formula & symmetry & method & result & observed \\
\hline
LaRhCuGe$_2$ & I$\bar{4}$m2 & DFT-r2SCAN & stiffness matrix element C$_{11}$ 179 GPa; stiffness matrix element C$_{12}$ 69.5 GPa; stiffness matrix element C$_{13}$ 91.6 GPa; stiffness matrix element C$_{33}$ 150 GPa; stiffness matrix element C$_{44}$ 47.9 GPa; stiffness matrix element C$_{66}$ 32.5 GPa & - \\
Ba$_3$W$_2$O$_9$(01$\bar{1}$2)/rubidium hexachloroplumbate (110) heterostructure & - & r2SCAN+rVV10 with HSE06 band edges & VBO (Ba$_3$W$_2$O$_9$ − Rb$_2$PbCl$_6$) 1.36 eV; CBO (Ba$_3$W$_2$O$_9$ − Rb$_2$PbCl$_6$) 4.01 eV & - \\
FrLaO$_2$ & P6$_3$/mmc & DFT-PBEsol & static ε$_r$ 23.1 & - \\
calcium titanate (001)/InGaSb$_2$(100) [zincblende (110)] heterostructure & - & r2SCAN+rVV10 with HSE06 band edges & VBO (CaTiO$_3$ − InGaSb$_2$) -3.72 eV; CBO (CaTiO$_3$ − InGaSb$_2$) 0.10 eV & - \\
monoclinic dysprosium sesquioxide & - & DFT-r2SCAN & modulus of rigidity 71.1 GPa; Young's modulus E 186 GPa; Poisson ratio 0.31; density 9.06 g/cm3; bulk modulus (K) 158 GPa; A^U 0.86 & Dy2O3 (Ia-3): shear modulus 65 GPa (ceramic, 298 K, extrapolated to zero porosity), Young's modulus 186 GPa (powder, sonic resonance), Poisson's ratio 0.313 (293 K), bulk modulus 144 GPa (powder, sonic resonance); Dy2O3 (hexagonal): density 8.012 g/cm³ \\
cubic lanthanum oxide (110)/indium antimonide (110) heterostructure & - & r2SCAN+rVV10 with HSE06 band edges & VBO (La$_2$O$_3$ − InSb) -2.05 eV; CBO (La$_2$O$_3$ − InSb) 2.77 eV & - \\
KSrAsO$_4$ & P2$_1$2$_1$2$_1$ & DFT-r2SCAN & E$_{hull}$ 0.0 meV atom⁻¹; atomization energy per atom 4.72 eV atom⁻¹; density 4.12 g/cm3 & - \\
LaGa$_2$ & I4$_1$/amd & DFT-r2SCAN & (ρλ)_max (worst transport axis) 17.6 ×10⁻¹⁶ Ω m² & - \\